Computed values

Crystal; Space group; System; Functional; Cell volume per atom [Å³/atom]; experimental value
Cr7Mo; #139; -; PET-OMat-S (machine-learned potential); 12.2; -
Bi2FeZr3Hf3; #189; -; r2SCAN; 21.9; -
Sc2AsS; #166; -; PET-OMat-S (machine-learned potential); 19.2; -
GeO2; #72; -; PET-OMAD-S (machine-learned potential); 14.9; GeO2 (P42/mnm): volume = 9.20 Å³/atom (diffraction)
Al6Ag; #139; -; PBEsol; 16.2; -
Heusler FeCo2Ge; Fm-3m; -2% biaxial strain in the (110) plane; PBEsol; 11.0; -
NaCl-type TbN; -; -; B3LYP; 15.3; volume = 15.01 Å³/atom (diffraction)
AlNiTb; #189; -; r2SCAN; 18.0; volume = 18.21 Å³/atom (diffraction)
Si5GeSn4; R3m; -0.5% biaxial strain in the (10-10) plane; r2SCAN; 25.8; -
Nb4TaC4; #87; -; r2SCAN; 12.3; -
Ga2AuTi; #123; -; r2SCAN; 15.9; -
LuScGa4S8; C2/m; -; r2SCAN; 20.6; -